First-principles data

C1 Cl13 Cs4 Sc6 in I41/amd, tetragonal / r2SCAN+rVV10 / net spin moment: 0.04 μB per atom
Cu2 Na2 O11 Si4 in P-1, triclinic / r2SCAN / √⟨u²⟩ per Cartesian component for Na at 0 K: 0.069 Å / √⟨u²⟩ per Cartesian component for Cu at 0 K: 0.041 Å / √⟨u²⟩ per Cartesian component for Si at 0 K: 0.042 Å / √⟨u²⟩ per Cartesian component for O at 0 K: 0.060 Å
Al2 Bi1 Se4 in P4/nnc, tetragonal / r2SCAN and r2SCAN+rVV10 / maximum polar LO phonon wavenumber: 449 cm^-1
In in place of Al or Ga at the interface of Al0.5Ga0.5As on GaAs(001), 1.56×10¹⁴ per cm² / r2SCAN / E(Ga site, bulk GaAs) − E(main interface site): 0.05 eV / energy with respect to the principal interfacial site when replacing Ga in the eighth atomic plane of GaAs: 0.05 eV / energy on the Ga site in the fourth atomic layer of GaAs relative to the main interface site: 0.05 eV / relative energy (Ga site in the 2nd atomic layer of GaAs vs. main interface site): 0.03 eV / energy on the Al site in the first atomic layer of Al0.5Ga0.5As relative to the main interface site: 0.04 eV / energy on the Ga site in the first atomic layer of Al0.5Ga0.5As relative to the main interface site: 0.00 eV
B1 Ca1 Ga1 O4 in Ccc2, orthorhombic, T = 300 K / r2SCAN / κ_L along a: 3.4 W/(m K) / phonon thermal conductivity along b: 3.1 W/(m K) / lattice thermal conductivity along the c axis: 4.1 W/(m K)
Br2 Hg5 O4 in Ibam, orthorhombic / BLYP+D3(BJ) / theoretical width of the largest electronic gap close to E_F: 0.331 eV / theoretical gap between the highest occupied and lowest unoccupied levels: 0.331 eV
h-boron nitride, pair made of a boron vacancy defect and a nitrogen vacancy defect / HSE06 (remark: the host may rearrange around v_B–v_N(+1); v_B can rearrange into a lower defect) / complex binding energy (v_B^0 + v_N^+ → (v_B-v_N)^+, positive if bound): 3.58 eV
Cs1 O2 Tl1 in R-3m, rhombohedral / SevenNet-0 (machine-learned potential) / elastic stiffness c11: 74.40 GPa / elastic stiffness c12: 74.41 GPa / elastic stiffness c13: 34.16 GPa / elastic stiffness c33: 122.3 GPa / elastic stiffness c44: 20.25 GPa
Au5 Ca6 P1 in Cmmm, orthorhombic / r2SCAN / EFG tensor eigenvalue V_zz for P: -0.21 ×10²¹ V/m² / EFG asymmetry parameter η at the P site: 0.29
Eu2 N3 Ta1 in Cmc21, orthorhombic / HSE06 / theoretical E_g^dir: 1.23 eV
Ba1 Bi2 Se4 in Cmcm, orthorhombic / HSE06 + spin-orbit coupling / σ/τ at zero doping and T = 300 K: 0.00066 ×10¹⁸ per Ω m s / σ/τ at zero doping and T = 600 K: 0.10 ×10¹⁸ per Ω m s / σ/τ at zero doping and T = 900 K: 0.68 ×10¹⁸ per Ω m s
Co1 Pd4 Pt1 in C2/m, monoclinic / r2SCAN / Fermi-level DOS including spin-orbit effects: 0.84 per eV per atom
Ge3 Rh6 Si1 Y1 in P-6m2, hexagonal / r2SCAN / EFG tensor eigenvalue V_zz for Si: 0.53 ×10²¹ V/m² / EFG asymmetry parameter η at the Si site: 0.00
As1 Ba1 Co1 O6 in P312, trigonal / r2SCAN (remark: without LO-TO splitting) / maximum zone-center phonon frequency (no LO-TO splitting): 717 cm^-1
Sb3 Se2 in R-3m, rhombohedral, (01-12) surface plane / r2SCAN+rVV10 / electron work function: 4.64 eV
K2NaH2IO6·4H2O in P-1, triclinic / r2SCAN+rVV10 shifted to the HSE06 gap / refractive index n (λ → ∞): 1.59 / electronic contribution to the dielectric constant: 2.53 / refractive index at 589 nm: 1.61 / long-wavelength refractive-index anisotropy: 0.030 / Δn(589 nm): 0.031 / Abbe number: 55
O4 Sr2 V1 in P21/c, monoclinic / r2SCAN+U / theoretical band gap: 1.20 eV [experiment: O4 Sr2 V1 (I4/mmm): band gap 0.2 eV (film, optical conductivity)]
Ba(PF6)2 (barium hexafluorophosphate) in P1, triclinic / r2SCAN+rVV10 / rigidity modulus: 9.0 GPa / elastic modulus (E): 23.6 GPa / Poisson ratio (ν): 0.31 / density: 3.58 g cm⁻³ / inverse volume compressibility: 20.0 GPa / universal elastic anisotropy index: 0.79
Ir1 Re2 Ru1 in P-6m2, hexagonal / r2SCAN / net spin moment: 0.00 μB per atom
Ge1 Zn5 in C2/m, monoclinic, at the lattice parameters of Pd5Ge / PBEsol / nearest-neighbor distance averaged over all atoms: 2.614 Å / Zn-site bond distance averaged over the first neighbor shell: 2.793 Å
Bi1 Ni2 O6 Sc1 in R3, rhombohedral / r2SCAN+DMFT at 600 K / spectral weight on magnetic ions normalised to the total at the poorer edge of the DMFT energy gap, assigned 0 if there is no gap or a broad band sets it: 4 %
Ir5 Mo2 Pt1 in Amm2, orthorhombic / r2SCAN / rigidity modulus: 172 GPa / elastic modulus (E): 445 GPa / Poisson ratio (ν): 0.29 / density: 19.3 g cm⁻³ / inverse volume compressibility: 351 GPa / universal elastic anisotropy index: 0.13
MgWN2 in R3m, (11-20) surface / r2SCAN+rVV10 / E_surf: 3.76 J m⁻²
Nb1 Sb1 Sc1 in Pnma, orthorhombic / r2SCAN / bare intraband plasma frequency ħω_p: 2.81 eV / lowest principal unscreened plasma frequency: 2.22 eV / ħω of the lowest plasmon: 17.21 eV / solar absorptance α_s (opaque): 49 % / visible light transmittance of a 10 nm film: 26 % / width of the energy range where the principal components of Re ε differ in sign: 0.00 eV